DFT-r2SCAN gives MgTiNiPt [F-43m] a net spin moment of 0.00 μB/atom.
r²SCAN+rVV10 gives CsHg$_{2}$Br$_{5}$ [P2$_{1}$/m] a shortest Hg–Br bond length of 2.46 Å and a shortest Cs–Br bond length of 3.70 Å.
DFT-r2SCAN gives Er$_{3}$Au$_{3}$Sb$_{4}$ [I$\bar{4}$3d] a bulk modulus B of 90 GPa.
DFT-r2SCAN predicts that Sc4PdAg2Ga [R-3m] has a worst-axis ρ$_{0λ}$ of 13.4 ×10⁻¹⁶ Ω m².
DFT-r2SCAN gives Rb$_{3}$K$_{2}$TlF$_{6}$ [C2/m] a density-of-states mass of conduction electrons of 3.6 m₀, a N$_{c}$ at room temperature of 1.7e+20 cm⁻³, a splitting between the lowest and second-lowest conduction bands of 0.46 eV, an effective hole mass of 4.4 m₀, a m*$_{DOS}$,h of 6.4 m₀ and an effective density of states for holes at room temperature of 4e+20 cm⁻³.
DFT-r2SCAN gives LaCu$_{5}$Si$_{3}$ [Cmcm] a V/N of 15.2 Å3/atom.
DFT-r2SCAN predicts that Li$_{3}$Y$_{3}$PaS$_{8}$ [R$\bar{3}$m] has a net spin moment of 0.07 μB/atom.
DFT-r2SCAN predicts that Mg$_{4}$TiNb$_{3}$N$_{8}$ [R$\bar{3}$m] has an unscreened Drude plasma energy of 4.54 eV, an unscreened plasma energy (minimum over polarisation directions) of 2.67 eV, a lowest plasmon energy ħω_pl of 1.68 eV, an extent of the optically clear region above the plasmon energy of 0.35 eV, a solar absorptivity of the opaque material of 57 % and a daylight transmittance of a 10 nm film of 68 %.
an estimate of Ce³⁺'s light (r²SCAN+U ΔSCF and a learned potential's force constants, scaled to measurement) predicts that SrGaAlS$_{4}$ [P4/nbm] has a predicted energy of the 5d–4f luminescence of Ce³⁺ of 3.07 eV.
DFT-r2SCAN gives La2Ru3IrGe4 [P-4m2] an avg. Im ε$_{inter}$ for λ from 800 to 2500 nm of 20.
DFT-r2SCAN gives In on Si's site next to Se on Si's site in diamond cubic Si [Fd-3m] a charge-state transition level (1+/0) referenced to the VBM of 0.61 eV.
r²SCAN+rVV10 with HSE06 band edges predicts that the In$_{Al}$ defect in ordered AgIn$_{0.5}$Al$_{0.5}$Se$_{2}$ [I$\bar{4}$] (defect formation energy minimized over growth conditions) has a defect formation energy of the +1 charge state for E$_{F}$ at the valence band edge of 0.31 eV and a defect formation energy of the 0 charge state for E$_{F}$ at the valence band edge of 0.09 eV.